First-principles data

Within r2SCAN+rVV10, Rb<sub>2</sub>NpSnTe<sub>4</sub> (space group P2/m) is found to have a volume of 38.0 A^3/atom. Within r²SCAN, RbZnAuS<sub>2</sub> (space group Cmme) is found to have a volume of 25.2 A^3/atom. AlB<sub>3</sub>P<sub>2</sub>Bi<sub>2</sub> (space group Cmm2) was studied in PET-OMat-S (machine-learned potential), where its volume equals 18.4 A^3/atom. Within r²SCAN, K<sub>4</sub>RhO<sub>5</sub> (space group I4) is found to have a volume of 17.3 A^3/atom. Within vdW-DF2, CsMnBr3 (space group P63/mmc) is found to have a volume of 35.0 A^3/atom. In experiments on CsMnBr3 (P63/mmc), the volume is 32.76 Å³/atom (diffraction). Within r²SCAN, o-Zr<sub>3</sub>N<sub>4</sub> is found to have a volume of 12.4 A^3/atom. In experiments on Zr3N4 (I-43d), the volume is 10.94 Å³/atom (diffraction). Within r²SCAN, La<sub>3</sub>AlSn<sub>2</sub> (space group Pnma) is found to have a volume of 31.3 A^3/atom. Within r2SCAN+rVV10, LaAuTe<sub>2</sub> (space group Pbcm) is found to have a volume of 29.2 A^3/atom.